DFT (PBEsol) run on tetragonal ordered TiTa₀.₅Nb₀.₅Co₆ (P4/mmm), Ti-site Ag (Ag_Ti), 1 in every 4 substituted finished: DOS within ~0.4 eV of EF = 1.223 states/eV per atom, spin polarization near the Fermi level = -45.78 %, total magnetization of the cell = 19.73 Bohr magnetons, highest spin moment of any atom = 1.042 Bohr magnetons
hybrid DFT (HSE06) run on monoclinic Zn₂PdCl₈ (C2/m) finished: calculated smallest valence-to-conduction band separation at the same k-point = 2.18 eV, calculated E_gap with SO coupling = 2.05 eV
HSE12 run on tetragonal ordered AlAs₀.₈Sb₀.₂ (I-4m2) finished: calculated bandgap = 1.98 eV
r2SCAN+U+rVV10 run on KMn2Cl6 (C2/m) finished: effective mass of electrons = 5.90 mₑ
r2SCAN+rVV10 run on Na3Sr2NbSe6 (C2/m) finished: hole effective mass at 6 degrees from the direction perpendicular to the ab plane = 0.43 mₑ, m* of holes at 6° from the a-axis = 2.0 mₑ, hole mass along the b-axis = 2.3 mₑ
r2SCAN+rVV10 with HSE06 band edges run on rhombohedral trifluoride-type AlF₃(10−10)/NiAl(110) interface finished: Schottky barrier Φn = 2.29 eV
r2SCAN+rVV10 run on trigonal HfMoS₃Te (P3m1) finished: lowest ω_opt(Γ) (< 0 if imaginary) = 22.47 1/cm
r2SCAN+rVV10 run on hexagonal Na₆MnTe₄ (P6₃mc) finished: single-crystal elastic constant C11 = 38.3 GPa, single-crystal elastic constant C12 = 21.6 GPa, single-crystal elastic constant C13 = 14.8 GPa, single-crystal elastic constant C33 = 27.8 GPa, single-crystal elastic constant C44 = 8.3 GPa
SOGGA run on orthorhombic BaPtTe (Cmcm) finished: Hill shear modulus = 29.92 GPa, modulus of elasticity (Hill average) = 78.15 GPa, νH = 0.306, longitudinal sound velocity vl (polycrystalline) = 3.409 km/s, polycrystalline transverse sound velocity = 1.802 km/s, elastic Debye temperature θD = 198.4 K
DFT (r2SCAN) run on Y3Co4Ga2 (C2/m) finished: resistivity × MFP, worst axis = 43.0 ×10⁻¹⁶ Ω m², degree of spin polarization of the current = 55 %
r2SCAN+U run on triclinic Ba₂MgFe₂B₂P₄O₁₈ (P1) finished: formation energy = -2.73 eV/atom
DFT (r2SCAN) run on monoclinic FeAl₂Si₂ (C2/m) finished: formation energy = -0.06 eV/atom
DFT (r2SCAN) run on V3GeC (Cmcm) finished: shear modulus of elasticity = 105 GPa, Young modulus = 270 GPa, ν = 0.29, mass density = 6.63 g cm⁻³, B = 208 GPa, universal anisotropic index = 0.81
r2SCAN+U run on quadruple perovskite LaCu₃Fe₄O₁₂ finished: bulk modulus B = 206 GPa; vs measured: bulk modulus 133 GPa (volume against hydrostatic pressure)
hybrid DFT (HSE06) run on orthorhombic Ca₂CuN (Cmcm) finished: calculated bandgap = 0.00 eV
DFT (r2SCAN) run on triclinic Ta₈Nb₂Al (P-1) finished: single-crystal elastic constant C11 = 271 GPa, single-crystal elastic constant C12 = 143 GPa, single-crystal elastic constant C13 = 138 GPa, single-crystal elastic constant C22 = 269 GPa, single-crystal elastic constant C23 = 159 GPa, single-crystal elastic constant C33 = 268 GPa